DFT results

6H-SiC in P63mc, +1.6% uniaxial strain along [0001]
functional: PBEsol
lowest optical phonon frequency at Γ (imaginary shown as negative): 138.9 cm-1
average κ_L at 300 K: 324.7 W m-1 K-1
in-plane (⊥ c) lattice thermal conductivity at 300 K: 370.0 W m-1 K-1
phonon thermal conductivity along the c-axis at 300 K: 234.2 W m-1 K-1
isotopically pure lattice thermal conductivity κ_pure at 300 K, averaged over x, y and z: 365.4 W m-1 K-1
observed: SiC (6H, P63mc): thermal conductivity = 4.9 W/(cm K), or 490 W/(m K) (293 K, doping 1e17 cm-3); unstrained SiC (6H, P63mc): thermal conductivity = 490 W/(m K) (single crystal, in the basal plane, 300 K, high purity), thermal conductivity = 273 W/(m K) (single crystal, along c, 300 K, semi-insulating)

ScCrH2 in No. 47, -1% uniaxial strain along [001]
functional: PBEsol
lowest optical phonon frequency at Γ (imaginary shown as negative): 166.8 cm-1

CaF2 in Fm-3m, +6.75% shear strain between [001] and [110]
functional: revPBE
lowest optical phonon frequency at Γ (imaginary shown as negative): 173.1 cm-1
average electronic part of the relative permittivity: 2.221
n_∞ (orientational average): 1.490
observed: unstrained CaF2 (Fm-3m): electronic permittivity = 2.04; unstrained CaF2 (fluorite, Fm-3m): refractive index = 1.43 (at 1000 nm)

Pb2ZrTiO6 in No. 99, -3% uniaxial strain along [110], other dimensions held
functional: PBEsol
lowest optical phonon frequency at Γ (imaginary shown as negative): 38.75 cm-1
average electronic part of the relative permittivity: 6.841
n_∞ (orientational average): 2.616
observed: PbZr0.5Ti0.5O3 (alloy, P4mm): refractive index = 2.54 (film, ellipsometry at 633 nm); PbZr0.5Ti0.5O3 (perovskite, P4mm): electronic permittivity = 5.64 (film, spectroscopic ellipsometry)

hexagonal close-packed Re, -1.5% biaxial strain in the (10-10) plane
functional: PET-MAD-S 1.6 (machine-learned potential)
lowest optical phonon frequency at Γ (imaginary shown as negative): 118.3 cm-1

B2 LaMg in Pm-3m, +0.5% biaxial strain in the (110) plane
functional: PET-OMAD-S (machine-learned potential)
lowest optical phonon frequency at Γ (imaginary shown as negative): 187.6 cm-1

B2PSb in No. 115, at 2 GPa
functional: PBEsol
lowest optical phonon frequency at Γ (imaginary shown as negative): 199.5 cm-1
average κ_L at 300 K: 204.9 W m-1 K-1
in-plane (⊥ c) lattice thermal conductivity at 300 K: 233.8 W m-1 K-1
phonon thermal conductivity along the c-axis at 300 K: 147.1 W m-1 K-1
isotopically pure lattice thermal conductivity κ_pure at 300 K, averaged over x, y and z: 269.4 W m-1 K-1

parascandolaite (KMgF3)
functional: PBEsol
lowest optical phonon frequency at Γ (imaginary shown as negative): 143.2 cm-1